First-principles data

Formula  Symmetry  System  expt.  Method  Remark  Result
LuNaS$_{2}$  R$\bar{3}$m  -  -  r²SCAN  -  pressure coefficient of the band gap dE_g/dP -52.5 meV/GPa; calculated band gap volume deformation potential 2.69 eV; calculated volume deformation potential of the minimum direct band gap 1.89 eV; bulk modulus under hydrostatic loading 51.2 GPa
SSe$_{3}$Sn$_{3}$  P2$_{1}$/m  -  -  r2SCAN+rVV10  -  compression modulus 34 GPa
K2BaMnV2O8  P-3m1  -  -  PBEsol+DMFT  -  largest paramagnetic-state d-shell local moment at long times 4.768 μB; max. instantaneous d moment 4.793 μB
Ba2TiSe5  P21/c  -  -  r2SCAN+rVV10  -  conduction-band density-of-states effective mass 9.4 m0; N$_{c}$ at 300 K 7.3e+20 per cm³; gap to the next-higher conduction band 0.00 eV; hole effective mass 1.7 m0; density-of-states mass m$_{d}$* for holes 4.1 m0; effective DOS N$_{v}$ (T = 300 K) 2.1e+20 per cm³
As$_{4}$Au$_{2}$Ca$_{3}$Zn$_{2}$  P$\bar{3}$m1  -  -  r²SCAN  -  elastic modulus c$_{11}$ 144 GPa; elastic modulus c$_{12}$ 67.9 GPa; elastic modulus c$_{13}$ 28.8 GPa; elastic modulus c$_{33}$ 94.1 GPa; elastic modulus c$_{44}$ 27.9 GPa; elastic modulus c$_{14}$ -2.1 GPa
film of Ir on InGaAs$_{2}$(110)  -  -  -  r²SCAN  -  areal energy density of the interface 0.94 J/m²
Al$_{3}$Rh$_{2}$V  P4/mmm  -  -  r²SCAN  -  unscreened plasma energy of the conduction electrons 3.13 eV; unscreened plasma energy (minimum over polarisation directions) 2.44 eV; energy of the lowest plasmon mode 19.41 eV; α$_{s}$ (opaque sample) 48 %; T$_{lum}$ (film thickness 10 nm) 24 %; width of the hyperbolic frequency range 0.00 eV
BiCrSe$_{3}$  P2$_{1}$/m  -  -  r2SCAN+rVV10  -  shear modulus μ 18.6 GPa; Young's modulus 47.6 GPa; transverse contraction ratio 0.28; mass density 6.61 g/cm^3; bulk modulus under hydrostatic loading 32.2 GPa; Ranganathan–Ostoja-Starzewski anisotropy index 2.2
Al$_{2}$Ge$_{2}$Y  P$\bar{3}$m1  -  volume 20.52 Å³/atom (diffraction)  r²SCAN  -  average volume per atom 20.7 Å³ per atom
AgCdCl$_{4}$  P2$_{1}$/c  -  -  r2SCAN+rVV10  -  calculated lowest direct bandgap 0.60 eV
Ca(SCN)2·4H2O  P3221  -  -  r2SCAN+rVV10  -  mean atoms-in-molecules (AIM) basin volume for Ca 11.9 Å³; mean atoms-in-molecules (AIM) basin volume for C 10.5 Å³; mean atoms-in-molecules (AIM) basin volume for O 17.1 Å³; mean atoms-in-molecules (AIM) basin volume for N 19.8 Å³; mean atoms-in-molecules (AIM) basin volume for H 2.3 Å³; mean atoms-in-molecules (AIM) basin volume for S 29.1 Å³
Bi$_{2}$F$_{12}$Mn  P1  -  -  r2SCAN+U  -  phonon free energy F$_{ph}$(50 K) 52 meV per atom; phonon free energy F$_{ph}$(100 K) 49 meV per atom; phonon free energy F$_{ph}$(200 K) 35 meV per atom; phonon free energy F$_{ph}$(298 K) 12 meV per atom; phonon free energy F$_{ph}$(600 K) -96 meV per atom; phonon free energy F$_{ph}$(1000 K) -297 meV per atom
C$_{9}$H$_{10}$N$_{4}$O$_{3}$  P$\bar{1}$  -  -  r2SCAN+rVV10  -  m* of holes at 16° from the a-axis 5.8 m0; effective mass of holes at 12° to the ab-plane normal 12 m0; effective hole mass along a direction 13 degrees from the crystallographic b axis 21 m0
Bi$_{4}$O$_{4}$S$_{3}$  Amm2  -  -  LAK  doubtful: it includes the strain energy of another functional's geometry  enthalpy of formation -0.98 eV atom⁻¹
interface of Cd$_{0.125}$Mg$_{0.875}$Se with InAs$_{0.5}$P$_{0.25}$Sb$_{0.25}$, coherently strained to (110)-oriented InAs  -  -  -  HSE06 with spin–orbit coupling  -  E$_{v}$(Cd$_{0.125}$Mg$_{0.875}$Se) - E$_{v}$(InAs$_{0.5}$P$_{0.25}$Sb$_{0.25}$) -1.766 eV; calculated band gap of Cd$_{0.125}$Mg$_{0.875}$Se 2.921 eV; calculated band gap of InAs$_{0.5}$P$_{0.25}$Sb$_{0.25}$ 0.261 eV
BiF$_{6}$Li  R$\bar{3}$  electrons  -  r2SCAN with spin–orbit coupling  -  thermopower at 600 K for a doping level of 1e+18 cm⁻³ -621 μV K⁻¹; thermopower at 600 K for a doping level of 1e+19 cm⁻³ -423 μV K⁻¹; thermopower at 600 K for a doping level of 1e+20 cm⁻³ -232 μV K⁻¹; thermopower at 600 K for a doping level of 1e+21 cm⁻³ -82 μV K⁻¹
BiCTi$_{2}$  Pmmn  -  -  r2SCAN+rVV10  -  distance between the nearest titanium and carbon atoms 2.10 Å; distance between the nearest titanium and bismuth atoms 3.04 Å
Al$_{7}$Co  P2/m  -  -  r²SCAN  -  average distance from the Co site to its 12 nearest neighbors 2.686 Å
Bi$_{3}$SbSe$_{2}$Te$_{4}$  R3m  -  -  PET-OMat-S+D3(BJ) (machine-learned potential)  -  polycrystalline shear modulus in the Voigt-Reuss-Hill approximation 17.90 GPa; isotropic Young's modulus in the Voigt–Reuss–Hill (VRH) scheme 46.13 GPa; single-crystal elastic constant C11 63.25 GPa; single-crystal elastic constant C12 20.09 GPa; single-crystal elastic constant C13 27.53 GPa; single-crystal elastic constant C33 50.36 GPa
Cu$_{4}$PdY$_{5}$  P4/mmm  -  -  r²SCAN  -  absorption cross section per particle volume (C$_{abs}$/V) for a small sphere immersed in water, 400 to 700 nm 31 μm²/μm³; absorption cross section per particle volume (C$_{abs}$/V) for a small sphere immersed in water, 700 to 1350 nm 6.0 μm²/μm³
Ag4Mg2InGa  P4/mmm  -  -  HSE  -  DOS near E$_{F}$ (about ±0.2 eV) 0.193 states/eV per atom
I-Cu$_{2}$S$_{4}$W  -  -  -  PBEsol, with HSE06's band energies  -  acoustic-mode share of the resistance to electron transport, to the nearest 5 percent 35 %; electron momentum relaxation time 50 fs; electron mobility μ$_{e}$ along the most favorable axis, from full electron–phonon matrix elements 65 cm²/Vs; thermopower magnitude at an electron density of 10¹⁸ cm⁻³ from the same model 520 μV K⁻¹; electron density-of-states effective mass (HSE06) 2.10 m0; electron mobility perpendicular to the c axis 65 cm²/Vs
GeO  Pca2$_{1}$  Li substitutional on Ge (LiGe)  -  r2SCAN+rVV10 with HSE06 band edges  -  acceptor ionization energy (0/-1) 0.14 eV; (0/-1) level's depth below the conduction band minimum 2.57 eV
Au$_{3}$La$_{3}$Mg$_{2}$Sn  Amm2  -  -  r²SCAN  -  elastic modulus c$_{11}$ 106 GPa; elastic modulus c$_{12}$ 59.1 GPa; elastic modulus c$_{13}$ 51.8 GPa; elastic modulus c$_{22}$ 94.4 GPa; elastic modulus c$_{23}$ 45.5 GPa; elastic modulus c$_{33}$ 96.0 GPa
O$_{6}$PuS  P2$_{1}$/c  -  -  r2SCAN+U  -  ΔE$_{hull}$ 0.0 meV per atom; mass density 4.71 g/cm^3
IrMn$_{2}$RhSi$_{2}$Ti$_{2}$  P$\bar{4}$m2  -  -  r²SCAN  -  pressure coefficient of the band gap dE_g/dP -5.3 meV/GPa; calculated band gap volume deformation potential 1.31 eV; calculated volume deformation potential of the minimum direct band gap 1.31 eV; bulk modulus under hydrostatic loading 249 GPa
C$_{10}$H$_{20}$CdN$_{10}$O$_{10}$  P$\bar{1}$  -  -  r2SCAN+rVV10  -  distance between the nearest cadmium and oxygen atoms 2.24 Å
CuAl5S8  F-43m  -  -  r²SCAN  signs depend on the cell's orientation  piezoelectric strain coefficient d$_{14}$ -0.8 pC/N
CoAl3  C2/m  -  -  r²SCAN  -  real permittivity ε′ at 633 nm 15; optical dielectric constant (imaginary part, 633 nm) 20
In$_{2}$PdRh  P4/mmm  -  -  r²SCAN  -  mean atoms-in-molecules (AIM) basin volume for Rh 18.3 Å³; mean atoms-in-molecules (AIM) basin volume for Pd 18.3 Å³; mean atoms-in-molecules (AIM) basin volume for In 15.6 Å³
MnFe3B2  Fdd2  -  -  r²SCAN  -  site magnetic moment (max.) 2.63 μB; J$_{s}$ 2.02 T; abs(P(E$_{F}$)) 16 %; FM stabilisation energy against the most favourable competing order 144 meV per magnetic atom
O$_{3}$SrTi  P4mm  Sm substitutional on Sr (SmSr)  -  r2SCAN with HSE06 band edges  By its imaginary polar vibration the perfect crystal would distort at 0 K, and these numbers are for the undistorted form; 4f levels left out  (+1/0) level relative to the valence band maximum 3.36 eV; donor ionization energy (+1/0) 0.00 eV